Simulation summary

Crystal  Space group  System  Method  Result  observed
GeO8Si2Sn  Imm2, orthorhombic  uniaxially strained by +0.5% along [010]  HSE06@PBE  theoretical smallest direct gap 4.625 eV  -
InAlSe2  P-6m2  -  HSE06  theoretical least direct gap 2.01 eV  -
CCa2GeRe  Pnma, orthorhombic  -  PBE  energy of formation 0.03 eV per atom  -
intermetallic LiPd2Pb  Fm-3m, cubic  -  PBE  volume 17.1 Å³ per atom  volume 16.26 Å³/atom (diffraction)
NaMoO3  P-1  -  r²SCAN+U  largest atomic moment 0.50 μB; magnetisation 0.18 T; lead of parallel spins over the best other order 1 meV per magnetic atom  -
wurtzite BP  P63mc  -  SevenNet-l3i5 (machine-learned potential)  energy of formation -0.42 eV per atom  BP (F-43m): formation enthalpy -115.5 kJ/mol (298 K, fluorine combustion calorimetry)
BeO3Si  Ama2, orthorhombic  -  r2SCAN  net moment 0.00 μB per atom  -
LiZnAuO2  R3m  -  r²SCAN+rVV10  density 8.13 g/cm³; cohesive energy 3.81 eV/atom  -
fcc Ca  Fm-3m  -  r2SCAN  bulk modulus 18 GPa  bulk modulus 18.4 GPa (quoted experiment)
Pd6Pt9P2 (palladium platinum phosphide)  R-3, rhombohedral  -  r²SCAN, from the optical spectrum  plasma energy of the free electrons 3.11 eV  -
CsNaPbO3  C2/c  -  r²SCAN+rVV10  bulk modulus 54 GPa  -
LuFe2Si2 (lutetium iron silicide)  I4/mmm, tetragonal  -  r2SCAN  density 7.61 g/cm³; energy above competing phases -39 meV/atom; cohesive energy 5.16 eV/atom; states at Fermi level 0.30 per eV per atom  -
indium sulfide iodide  Pmmn, orthorhombic  -  r²SCAN+rVV10, averaged at 300 K  mean hole mass 0.57 mₑ  -
MgZn2Se3 (magnesium zinc selenide)  I-4m2, tetragonal  -  PET-OMat-S (machine-learned potential)  elastic constant C44 30.07 GPa; Poisson's ratio (Hill average) 0.307; longitudinal speed of sound in a polycrystal 4.327 km/s; transverse speed of sound in a polycrystal 2.283 km/s; elastic Debye temperature 260.9 K  -
WIrB4 (tungsten iridium boride)  P-6m2, hexagonal  -  r2SCAN  density 12.38 g/cm³; energy above competing phases 54 meV/atom; cohesive energy 6.88 eV/atom; states at Fermi level 0.31 per eV per atom  -
AgPtAu2  P-6m2  -  MACE-MPA-0 (machine-learned potential)  lowest optical phonon at the zone centre (negative if imaginary) 33.04 cm⁻¹  -